Simulation summary

* MoSb [P-6m2]: PBEsol electron-phonon resistivity at 300 K 21 micro-ohm cm
* hexagonal VB2: PBEsol electron-phonon resistivity at 300 K 8 micro-ohm cm; vs lab value: resistivity 13 μΩ cm
* TiTaW2 [P4mm]: PBEsol electron-phonon resistivity at 300 K 17 micro-ohm cm
* YbBe2Si2 [C2/m]: r2SCAN electron-phonon resistivity at 300 K 20 micro-ohm cm
* L11 NiCu [R-3m]: PBEsol electron-phonon resistivity at 300 K 3 micro-ohm cm
* KRu2As2 [I4/mmm]: PBEsol electron-phonon resistivity at 300 K 19 micro-ohm cm
* hcp Cd, +1.6% [0001] uniaxial strain, lateral dimensions fixed: PBEsol electron-phonon resistivity at 300 K 13 micro-ohm cm; vs lab value: unstrained Cd (hcp, P63/mmc): resistivity 7.5 μΩ cm (293 K)
* TiNbCN [I41md]: PBEsol electron-phonon resistivity at 300 K 20 micro-ohm cm
* Li3Ga2 [R-3m], +5.4% shear deformation between [0001] and [11-20]: r2SCAN electron-phonon resistivity at 300 K 13 micro-ohm cm
* MgIrSb [F-43m]: r2SCAN electron-phonon resistivity at 300 K 15 micro-ohm cm
* fluorite-type LuH2: PBEsol electron-phonon resistivity at 300 K 12 micro-ohm cm; vs lab value: resistivity 9.3 μΩ cm (cubic fluorite, 295 K, four-probe resistivity)
* Ag3In [P63/mmc]: r2SCAN electron-phonon resistivity at 300 K 7 micro-ohm cm